[DFT (r2SCAN)] YFeAl4 (space group Pmma): largest atomic moment = 1.34 μB, magnetisation = 0.00 T, size of the spin polarisation at Fermi level = 0.00 %, lead of parallel spins over the best other order = -32 meV per magnetic atom
[r2SCAN+rVV10] La6P5 (space group C2/m) (remark: the magnetic order is undecided): largest atomic moment = 0.03 μB, magnetisation = 0.04 T, size of the spin polarisation at Fermi level = 8 %
[DFT (r2SCAN)] Zr3CoZn (space group Cmcm): largest atomic moment = 1.70 μB, magnetisation = 0.00 T, size of the spin polarisation at Fermi level = 0.00 %, lead of parallel spins over the best other order = -27 meV per magnetic atom
[DFT (r2SCAN)] ScTaCo6 (space group Fm-3m): largest atomic moment = 1.22 μB, magnetisation = 0.67 T, size of the spin polarisation at Fermi level = 93 %
[DFT (r2SCAN)] Co2MnPb (space group Fm-3m): largest atomic moment = 3.56 μB, magnetisation = 1.15 T, size of the spin polarisation at Fermi level = 22 %, lead of parallel spins over the best other order = 62 meV per magnetic atom
[r2SCAN+rVV10] Cr2Se3 (space group Pbcn): largest atomic moment = 2.94 μB, magnetisation = 0.73 T, lead of parallel spins over the best other order = 22.5 meV per magnetic atom; vs expt.: Cr2Se3 (R-3): ordered moment = 2.6 μB (for Cr, 6.5 K, quoted from the magnetic structure study of Adachi et al.)
[DFT (r2SCAN)] full-Heusler Rh2MnPb: largest atomic moment = 4.08 μB, magnetisation = 0.91 T, size of the spin polarisation at Fermi level = 58 %; vs expt.: saturation moment per atom = 1.03 μB (saturation magnetisation)
[r2SCAN+U] NiPtGeO5 (space group P-1): largest atomic moment = 1.69 μB, magnetisation = 0.00 T, lead of parallel spins over the best other order = -2 meV per magnetic atom
[r2SCAN+U+rVV10] ZnNiSb2O5 (space group P-1): largest atomic moment = 1.66 μB, magnetisation = 0.00 T
[r2SCAN+U] Ca3TiO4 (space group R-3m): largest atomic moment = 1.28 μB, magnetisation = 0.00 T, lead of parallel spins over the best other order = -109 meV per magnetic atom
[DFT (r2SCAN)] Zr4TiSi3 (space group I4/mcm) (remark: the magnetic order is undecided): largest atomic moment = 0.90 μB, magnetisation = 0.20 T, size of the spin polarisation at Fermi level = 39 %, lead of parallel spins over the best other order = 1.7 meV per magnetic atom
[DFT (r2SCAN)] Cr3Ir7 (space group P21/m): largest atomic moment = 2.34 μB, magnetisation = 0.00 T, size of the spin polarisation at Fermi level = 0.00 %, lead of parallel spins over the best other order = -102 meV per magnetic atom
[DFT (r2SCAN)] CuIn2GeO6 (space group Pbca): largest atomic moment = 0.65 μB, magnetisation = 0.00 T, lead of parallel spins over the best other order = -5 meV per magnetic atom
[DFT (r2SCAN)] NbMoO4 (space group Pbcn): largest atomic moment = 0.88 μB, magnetisation = 0.00 T
[r2SCAN+rVV10] InCr2BS6 (space group P2_1/c): largest atomic moment = 2.60 μB, magnetisation = 0.00 T, lead of parallel spins over the best other order = -11 meV per magnetic atom
[DFT (r2SCAN)] Y3Co6Al2 (space group Im-3m): largest atomic moment = 1.41 μB, magnetisation = 0.44 T, size of the spin polarisation at Fermi level = 41 %, lead of parallel spins over the best other order = 55 meV per magnetic atom
[HSE06+D3] Mo2CCl2 (space group P-3m1): largest atomic moment = 0.93 μB, magnetisation = 0.00 T
[hybrid DFT (HSE06)] NiO (space group P6_3/mmc): largest atomic moment = 1.68 μB, magnetisation = 0.00 T, lead of parallel spins over the best other order = -98 meV per magnetic atom; vs expt.: NiO (rock salt, Fm-3m): ordered moment = 2 μB (for Ni)
[DFT (r2SCAN)] SrAgAl (space group P6_3/mmc): largest atomic moment = 0.08 μB, magnetisation = 0.00 T, size of the spin polarisation at Fermi level = 0.00 %, lead of parallel spins over the best other order = -16 meV per magnetic atom
[DFT (r2SCAN)] Sc6In2N (space group Fm-3m) (remark: the magnetic order is undecided): largest atomic moment = 0.16 μB, magnetisation = 0.14 T, size of the spin polarisation at Fermi level = 34 %, lead of parallel spins over the best other order = 3 meV per magnetic atom
[DFT (r2SCAN)] Gd2Ni2O5 (space group P4/mmm) (remark: the magnetic order is undecided): largest atomic moment = 6.96 μB, magnetisation = 0.00 T, lead of parallel spins over the best other order = -22 meV per magnetic atom
[DFT (r2SCAN)] Ba2MnAlN3 (space group P-1): largest atomic moment = 3.50 μB, magnetisation = 0.00 T, lead of parallel spins over the best other order = -175 meV per magnetic atom
[r2SCAN+U+rVV10] Sn3VO5 (space group P2_1/c) (remark: the magnetic order is undecided): largest atomic moment = 1.50 μB, magnetisation = 0.00 T, size of the spin polarisation at Fermi level = 0.00 %, lead of parallel spins over the best other order = -3 meV per magnetic atom
[DFT (r2SCAN)] GdSn22SbO48 (space group Cmm2) (remark: the magnetic order is undecided): largest atomic moment = 6.82 μB, magnetisation = 0.09 T, lead of parallel spins over the best other order = 0.0 meV per magnetic atom
[r2SCAN+U] MnSn(BO3)2 (space group R-3): largest atomic moment = 4.33 μB, magnetisation = 0.00 T, lead of parallel spins over the best other order = -1 meV per magnetic atom; vs expt.: saturation moment per atom = 0.502 μB (powder, in a saturating field, 1.8 K, saturation magnetization in fields up to 14 T)
[r2SCAN+rVV10] AuVSe3 (space group P2_1/m) (remark: the magnetic order is undecided): largest atomic moment = 1.32 μB, magnetisation = 0.12 T, size of the spin polarisation at Fermi level = 46 %, lead of parallel spins over the best other order = 0.0 meV per magnetic atom
[DFT (r2SCAN)] CaCo2Zn3 (space group P6/mmm): largest atomic moment = 1.59 μB, magnetisation = 0.00 T, size of the spin polarisation at Fermi level = 0.00 %, lead of parallel spins over the best other order = -17 meV per magnetic atom
[r2SCAN+rVV10] Cu2VS2 (space group P6_3/mmc): largest atomic moment = 0.82 μB, magnetisation = 0.00 T, size of the spin polarisation at Fermi level = 0.00 %, lead of parallel spins over the best other order = -25 meV per magnetic atom
[r2SCAN+rVV10] Ti3S4F (space group P6_3/mmc) (remark: the magnetic order is undecided): largest atomic moment = 1.15 μB, magnetisation = 0.00 T, size of the spin polarisation at Fermi level = 0.00 %, lead of parallel spins over the best other order = -2 meV per magnetic atom
[r2SCAN+U] monoclinic FeAsO4 (space group P2_1/c): largest atomic moment = 3.90 μB, magnetisation = 0.00 T, lead of parallel spins over the best other order = -34 meV per magnetic atom; vs expt.: ordered moment = 4.01 μB (for Fe, 4.2 K, time-of-flight neutron powder diffraction)
[DFT (r2SCAN)] Mg4VO5 (space group I4/mmm): largest atomic moment = 2.12 μB, magnetisation = 0.00 T, lead of parallel spins over the best other order = -262 meV per magnetic atom
[DFT (r2SCAN)] β-MnS: largest atomic moment = 4.12 μB, magnetisation = 0.00 T, lead of parallel spins over the best other order = -195 meV per magnetic atom; vs expt.: ordered moment = 5 μB (β, zinc blende, for Mn)